DFT results

* α-Ti [#194], -3.6% biaxial strain in the (0001) plane, other dimensions held: DFT-r2SCAN out-of-plane (c-axis) ρλ product 9.781 10⁻¹⁶ Ω m², elastic strain energy 41.35 meV per atom, mean in-plane normal stress in the tension-positive convention -11.43 GPa
* Tl$_2$CdSnTe$_4$ [#121]: DFT-r2SCAN electronic contribution to the dielectric constant 11.73
* Li$_2$PtS$_2$ [#12]: r²SCAN+D4 magnetization M 0.00 Bohr magnetons per atom
* Zr3Cu2Zn [Fd-3m], neutral O interstitial, 24-atom cell: DFT-PBEsol density of states within about 0.4 eV of the Fermi energy 0.942 states/eV per atom
* SiO$_2$, (001)-oriented film, about 9 Å thick, with S for the outermost O: HSEsol electron affinity (EA) 3.86 eV
* BaGe$_2$ [#63]: DFT-r2SCAN E$_{form}$ -0.34 eV/atom
* delafossite CuScO$_2$ [#166]: DFT-r2SCAN volume per atom 12.8 Å^3/atom [experiment: volume 12.75 Å³/atom (diffraction)]
* Li2RhPb [F-43m], (110) surface: r²SCAN+rVV10 specific surface energy 1.03 J/m2
* Hf2S [P-3m1]: phonons alone in PBEsol, at 300 K electron mean free path λ (300 K) 11.8 nm
* inverse spinel CoFe$_2$O$_4$ [#91]: r²SCAN+U magnetization M 0.43 Bohr magnetons per atom [experiment: CoFe2O4 (spinel, Fd-3m): saturation moment per atom 0.529 μB (0 K)]
* Ba$_2$CrMoO$_6$ [#139]: r²SCAN+U crystallographic density D$_x$ 6.67 g cm⁻³
* MnTe(110) slab [#225], 9.9 Å film: DFT-PBEsol (remark: not the ground state) magnetization M 2.16 Bohr magnetons per atom
* NaMnRuBr$_6$ [#149], double counting: following, kelvin: 600: PBEsol+DMFT at 600 K magnetic-ion contribution to the states at the poorer edge of that gap 76 %
* TiNiSi-type LaPtSn [#62], element: Sn: PBEsol, harmonic Sn RMS thermal displacement per Cartesian direction at 298 K from PBEsol 0.087 Å
* triclinic Ca$_5$(AsO$_4$)$_3$F apatite: DFT-r2SCAN crystallographic density D$_x$ 3.77 g cm⁻³, decomposition energy (negative if stable) -28 meV per atom, energy of cohesion 5.22 eV/atom [experiment: Ca5(AsO4)3F (svabite, P63/m): density 3.708 g/cm³ (calculated from X-ray cell)]
* CsGa$_{27}$Ge$_{25}$Te$_{26}$ [#146]: r²SCAN+rVV10 computed band gap 1.13 eV
* BaAu4Si [P6/mmm]: a learned potential, Reuss's bound at 300 K, on a structure that the potential relaxed and DFT didn't MLIP-predicted bulk modulus (Reuss average) at 300 K 90.3 GPa
* GeBiInTe$_4$, 2D sheet, under +1% of biaxial strain in its plane: r²SCAN+rVV10 (remark: doubtful) electron affinity (EA) 4.59 eV
* Cu3Au-type PtCu$_3$, -0.75% biaxial strain in the (111) plane: DFT-PBEsol density of states within about 0.2 eV of the Fermi energy 0.471 states/eV per atom, average v$_F$ 5.139 10⁵ m/s, isotropically averaged Drude plasma energy 6.654 eV, in-plane Drude plasma frequency 6.748 eV, bare c-axis plasma frequency ω$_p$,c 6.463 eV, mean ρ$_0$ × λ over crystal directions 8.684 10⁻¹⁶ Ω m²
* CaCdS$_2$ [#166]: DFT-HSE06 computed minimum vertical gap between the valence and conduction bands 3.56 eV, crystallographic density D$_x$ 4.14 g cm⁻³, decomposition energy (negative if stable) 84 meV per atom
* LiIn3Bi [P4mm], wavelength: 532, thickness: 10: r²SCAN+rVV10 CIELAB b* 1, CIELAB chroma 1, solar absorptance of a flat surface 11 %, daylight transmittance at a film thickness of 10 nm 20 %, width of the energy window where the principal components of Re ε differ in sign 0.00 eV, polarization contrast in reflectance at 532 nm 6 points
* Lu$_3$Y$_2$In$_3$ [#63]: DFT-r2SCAN maximum local moment m$_{max}$ 0.09 μ_B, volume magnetization μ$_{0M}$ 0.04 T, unsigned degree of spin polarisation at E$_F$ 37 %, energy gain of the FM state over the most stable alternative spin configuration 6.4 meV per magnetic atom
* Mg$_2$SnAs$_2$ [#164]: DFT-HSE06 E$_{form}$ -0.42 eV/atom
* Gd2CuAuGe2 [Pmn21]: DFT-r2SCAN crystallographic density D$_x$ 9.70 g cm⁻³, decomposition energy (negative if stable) 6 meV per atom, energy of cohesion 4.65 eV/atom, D(E$_F$) 0.20 per eV per atom